Simulation summary

Y2MoNbSi2 (P-4m2) | DFT (r2SCAN) (remark: doubtful: two programs disagree under PBEsol) | net spin moment: 0.21 μB per atom
calcium manganese iridium silicide (CaMnIrSi2) (I-4m2, #119) | DFT (r2SCAN) | net spin moment: 0.54 μB per atom
VSnMgO3F3 (Pmn21, #31) | DFT (r2SCAN) (remark: the magnetic order is undecided) | net spin moment: 0.22 μB per atom
Y2FeAu intermetallic (P4/mmm, #123) | hybrid DFT (HSE06) (remark: doubtful) | net spin moment: 0.54 μB per atom
tribarium tungstate (I41/a, #88) | r²SCAN+U | net spin moment: 0.00 μB per atom
silver copper tin telluride (AgCuSnTe3) (P21/m, #11) | r²SCAN+rVV10 | net spin moment: 0.00 μB per atom
WCeO4Cl (Pc, #7) | PBE0 | net spin moment: 0.14 μB per atom
scandium indium phosphide (Sc2InP) (P63/mmc, #194) | DFT (r2SCAN) | net spin moment: 0.00 μB per atom
lanthanum germanide (La5Ge3) (P63/mcm, #193) | vdW-DF2 | net spin moment: 0.00 μB per atom
lanthanum chromium triantimonide (Pbcm, #57) | r²SCAN+rVV10 | net spin moment: 0.00 μB per atom [observed: saturation moment per atom 0.32 μB (orthorhombic Pbcm, single crystal, 2 K, magnetometry)]
cesium neptunium zirconium telluride (CsNpZrTe5) (Pmma, #51) | r²SCAN+rVV10 | net spin moment: 0.00 μB per atom
vanadium iron silicide (V2FeSi2) (C2/m, #12) | DFT (r2SCAN) | net spin moment: 0.00 μB per atom
cesium scandium uranium telluride (Cs3ScU2Te6) (C2/m, #12) | r²SCAN+rVV10 | net spin moment: 0.50 μB per atom
europous iodide (Pnma, #62) | r²SCAN+rVV10 | net spin moment: 2.33 μB per atom
V4WIr5 intermetallic (P4/mmm, #123) | DFT (r2SCAN) | net spin moment: 0.16 μB per atom
indium gallium sulfide (InGa3S6) (Cm, #8) | r²SCAN+rVV10 | net spin moment: 0.00 μB per atom